[optB86b-vdW] Bi4Si3O12 (space group I-43d): average volume per atom = 14.4 Å³ per atom; vs observed: volume = 14.38 Å³/atom (diffraction)
[r2SCAN+rVV10 with HSE06 band edges] 1L-ZrNBr/1L-MoSe2: CBO (ZrNBr − MoSe2) = -0.611 eV
[r2SCAN+rVV10] Fm-3m CeO2(110) on Ibam SiS2(010): work of separation = 0.301 J m⁻², d_min (film–substrate) = 3.06 Å, dipole potential step across the interface = -0.111 eV
[PBEsol+D3(BJ)] SiTe2, neutral Si vacancy in a sheet, 24-atom cell: ionization energy = 5.00 eV
[r2SCAN] BiPd2O4 (space group P-1), neutral O vacancy: ΔM_tot per vacancy = 0.00 μB
[r2SCAN] ZrAsTe (space group Immm): spectral reflectance R(λ) at 450 nm = 41 %, spectral reflectance R(λ) at 550 nm = 39 %, spectral reflectance R(λ) at 633 nm = 42 %, spectral reflectance R(λ) at 650 nm = 43 %
[r2SCAN + spin-orbit coupling] Na5MnI8 (space group Cmmm): magnetic anisotropy constant K = 1.02 MJ/m³, MCA energy = 3.2 meV per magnetic atom, spin part of the magnetisation = 0.09 T
[PBE0] α-Al2O3, Hf–N complex (Hf_Al–N_O) (remark: Hf_Al–N_O(+4) may not be converged): binding energy E_b (> 0 is attractive) for Hf_Al^+1 + N_O^+3 -> (Hf_Al–N_O)^+4 = -1.28 eV
[r2SCAN+rVV10] KNaMnS3 (space group Cmcm): computed band gap E_g of the nonmetallic spin channel = 1.48 eV
[r2SCAN] Cs3ScV2O8 (space group P-3m1): hull distance = 0.0 meV atom⁻¹, cohesive energy per atom = 5.48 eV atom⁻¹, crystallographic density D_x = 4.43 g/cm³
[HSE06] LaMnN3 (space group C2/m): computed smallest direct band-gap energy E_g,dir = 2.20 eV
[r2SCAN] Ag2PdP2O7 (space group C2/c): hull distance = 0.0 meV atom⁻¹, cohesive energy per atom = 4.59 eV atom⁻¹, crystallographic density D_x = 4.95 g/cm³
[HSE06] Nb2W4C3N3 (space group P3m1): average volume per atom = 10.4 Å³ per atom
[r2SCAN] CsBaPaO4 (space group I4mm): energy separation ΔE to the next valence band = 0.20 eV
[PBEsol] Nb11B2N5 (space group Pmn21): bulk modulus K = 271 GPa
[r2SCAN with HSE06 band edges] scheelite LuVO4, O interstitial, in the growth limit that most favours this defect: ΔH_f (E_F = E_VBM + E_g/2) = 3.11 eV
[r2SCAN] KRh2SbAs (space group I4mm): abs. cross section per particle volume (small sphere in water, 400–700 nm) = 15 μm²/μm³, abs. cross section per particle volume (small sphere in water, 700–1350 nm) = 7.1 μm²/μm³
[PBEsol] ordered Rb0.5K0.5Ba0.5Sr0.5Br3 (space group R3): m_e* = 0.38 m_0
[r2SCAN+rVV10 with HSE06 band edges] GaTe on MoSTe (remark: this method failed a lab check: barrier for holes): VBO (MoSTe − GaTe) = 0.853 eV
[r2SCAN+rVV10] ZrHSeBr (space group R3m): conduction-band effective mass parallel to the ab plane = 1.5 m_0, m_e*[001] = 0.57 m_0
[HSE06] NiPd2Pt (space group C2/m): computed energy gap = 0.00 eV
[r2SCAN] InTa7O19 (space group P-6c2): average phonon frequency of the In atoms = 113 cm^-1, average phonon frequency of the Ta atoms = 181 cm^-1, average phonon frequency of the O atoms = 456 cm^-1
[HISS] Pd2In3 (space group P-3m1), [11-20] axis strained uniaxially by -1%: computed energy gap = 0.00 eV
[GAM] ordered Mg0.125Hg0.5Zn0.375Se (space group P3m1) (remark: doubtful: it includes the strain energy of another functional's geometry): ΔH_f = -0.28 eV atom⁻¹
[r2SCAN] Bi2CuSbS5 (space group Cmc21): average volume per atom = 23.6 Å³ per atom
[r2SCAN+rVV10] CdPbF6 (space group R-3), under 6 GPa pressure: average volume per atom = 13.2 Å³ per atom
[r2SCAN+rVV10 with HSE06 band edges] alpha-Mg3Bi2 (space group P-3m1), Li atom occupying a Mg lattice site, Wyckoff site 1a, (x, y, z) = (0, 0, 0), atomic chemical potentials minimizing the defect formation energy: ΔE_f(q = 0) with the Fermi energy at the VBM = 0.17 eV, ΔE_f(q = -1) with the Fermi energy at the VBM = 0.17 eV
[PET-OMat-S (machine-learned potential)] Zr3Ti3Ga2P (space group P-62m): frequency of the lowest Γ-point optical mode (negative values denote imaginary frequencies) = 129.0 cm^-1
[r2SCAN] NiRuSb4 (space group P2/m): Sb 5p electron count per atom (filled states) = 3.3, occupied Sb 5p band center relative to the Fermi level = -3.49 eV
[r2SCAN+U+rVV10] RbCuFe2Cl8 (space group C2/m): electron density-of-states effective mass = 8.0 m_0, conduction band effective density of states N_c at 300 K = 5.6e+20 cm^-3, energy separation to the next conduction band of the same spin = 0.00 eV, effective hole mass = 25 m_0, valence band DOS mass = 10 m_0, valence band effective density of states N_v at 300 K = 8.1e+20 cm^-3
[r2SCAN] TiVWAl (space group F-43m): unscreened Drude plasma frequency ħω_p = 2.24 eV, lowest-energy plasmon = 17.63 eV, fraction of incident sunlight absorbed by an opaque specimen = 43 %, T_lum (film thickness 10 nm) = 20 %, ⟨ε_2^inter⟩ (800–2500 nm) = 43
[r2SCAN + spin-orbit coupling] Li2InRhO4 (space group P2/m): SOC-induced valence-band spin splitting = 0.00 meV, spin-splitting parameter α of the valence band = 0.00 eV Å, conduction-band spin splitting Δ_c = 0.00 meV, coefficient α of the linear-in-k spin splitting in the conduction band = 0.00 eV Å